[DFT (r2SCAN)] rock-salt yttrium antimonide (Fm3̄m, No. 225): density = 5.838 g/cm³, mean distance to the nearest neighbour = 3.106 Å, lattice constant a = 6.212 Å, mean distance from the Sb site to its 6 nearest neighbours = 3.106 Å; vs measured: density 5.97 g/cm³ (298 K), a = 6.165 Å (single crystal, 293 K, single-crystal X-ray diffraction)
[r2SCAN+U] Li₂MnP₄O₁₂ (Pnma, No. 62): electron mass (along b) = 0.53 m_e, electron mass (along c) = 0.58 m_e, electron mass (along a) = 0.64 m_e
[r2SCAN+rVV10] La₃YO (Pm3̄m, No. 221), (111) surface: work function = 3.38 eV
[DFT (r2SCAN)] EuGaSn (P6₃/mmc, No. 194): states at the Fermi level per eV per atom of its element (Eu 5d) = 0.27, states at the Fermi level per eV per atom of its element (Eu 4f) = 0.14, states at the Fermi level per eV per atom of its element (Ga 4s) = 0.041, states at the Fermi level per eV per atom of its element (Ga 4p) = 0.10, states at the Fermi level per eV per atom of its element (Sn 5s) = 0.013, states at the Fermi level per eV per atom of its element (Sn 5p) = 0.076